Compound; Symmetry; System; lab value; Functional; Remark; Result
lanthanum in aluminum at 600 K; -; -; -; r2SCAN; -; "grain boundary segregation free energy -1.76 eV; grain boundary segregation energy for the lowest-energy site -2.38 eV; excess volume per solute atom 27.0 Å3"
Ba2TbSbO6; Fm-3m; holes; -; r2SCAN + spin-orbit coupling; -; "Seebeck coefficient S at T = 600 K and doping concentration 1e+18 cm⁻³ 818 uV/K; Seebeck coefficient S at T = 600 K and doping concentration 1e+19 cm⁻³ 620 uV/K; Seebeck coefficient S at T = 600 K and doping concentration 1e+20 cm⁻³ 422 uV/K; Seebeck coefficient S at T = 600 K and doping concentration 1e+21 cm⁻³ 224 uV/K"
Pt2NiGe; Fmmm; -; -; HSE06 + spin-orbit coupling; -; "undoped electrical conductivity over relaxation time along the a axis at 300 K 44 ×10¹⁸ per Ω m s; undoped electrical conductivity over relaxation time along the a axis at 600 K 57 ×10¹⁸ per Ω m s; undoped electrical conductivity over relaxation time along the a axis at 900 K 71 ×10¹⁸ per Ω m s; b-axis electrical conductivity per relaxation time σ/τ of the undoped material at 300 K 56 ×10¹⁸ per Ω m s; b-axis electrical conductivity per relaxation time σ/τ of the undoped material at 600 K 68 ×10¹⁸ per Ω m s; b-axis electrical conductivity per relaxation time σ/τ of the undoped material at 900 K 81 ×10¹⁸ per Ω m s"
Sb2SiTe4; R-3m; holes; -; HSE06 + spin-orbit coupling; -; Seebeck coefficient S at T = 900 K and doping concentration 1e+20 cm⁻³ 236 uV/K
TiNb3Mn8; Cm; -; -; r2SCAN; -; cell volume per atom 15 Å³/atom
Nb5S2; C2/c; -; -; r2SCAN; -; "elastic constant C11 274 GPa; elastic constant C12 145 GPa; elastic constant C13 158 GPa; elastic constant C22 229 GPa; elastic constant C23 159 GPa; elastic constant C33 307 GPa"
Eu(SO4)(OH); P21/c; -; -; r2SCAN; -; "Vzz at the H nucleus 4.05 ×10²¹ V/m²; asymmetry parameter of the electric field gradient at H 0.02; abs(CQ) for H 0.280 MHz; frequency of the uppermost H NQR line 0.211 MHz; Vzz at the S nucleus 1.50 ×10²¹ V/m²; asymmetry parameter of the electric field gradient at S 0.44"
TiVN2; P4/mmm; -; -; r2SCAN; -; maximum ρλ over the transport axes 67.0 ×10⁻¹⁶ Ω m²
Ta3N5; Cmcm; -; Ta3N5 (orthorhombic Ta3N5, Cmcm): highest zone-centre phonon 910 cm⁻¹ (film, 300 K, Raman spectroscopy); r2SCAN; without LO-TO splitting; highest phonon wavenumber at q = 0 (without LO–TO splitting) 898 1/cm
SrCeI4; C2/c; -; -; r2SCAN+U; -; "Ce 5d orbital occupancy per atom 1.8; Ce 4f orbital occupancy per atom 1.4; centroid of the occupied Ce 4f PDOS (EF = 0) -1.02 eV; I 5p orbital occupancy per atom 5.5; centroid of the occupied I 5p PDOS (EF = 0) -4.66 eV"
Sc4MgSi2; Cmcm; -; -; r2SCAN; -; E_form -0.6 eV per atom
β-Si3N4; P63/m; C on N's site next to P on Si's site; -; HSE06; "some electrons of C_N–P_Si(-4) may be the host's own; C_N–P_Si(-4) may not be converged"; total magnetisation (charge state -4) 0 μB
Ag3Cl2At; Imm2; -; -; r2SCAN; without LO-TO splitting; highest phonon wavenumber at q = 0 (without LO–TO splitting) 191 1/cm
TiTa2Au; P4mm; -; -; r2SCAN; -; "ratio of absorption cross-section to particle volume for a small sphere suspended in water at wavelengths of 400 to 700 nm 15 μm²/μm³; ratio of absorption cross-section to particle volume for a small sphere suspended in water at wavelengths of 700 to 1350 nm 4.7 μm²/μm³"
SrCoSi; P4/nmm; -; -; PET-OMat-S (machine-learned potential); -; "elastic stiffness coefficient c44 5.36 GPa; isotropic Poisson ratio (VRH) 0.165; aggregate compressional wave velocity VP 3.204 km/s; aggregate shear-wave velocity VS 2.030 km/s; ΘD (elastic) 233.5 K"
CaCrO3 (001) surface; Pnma; 5.2 Å film; -; HSE06; not the ground state; surface ionization energy 6.4 eV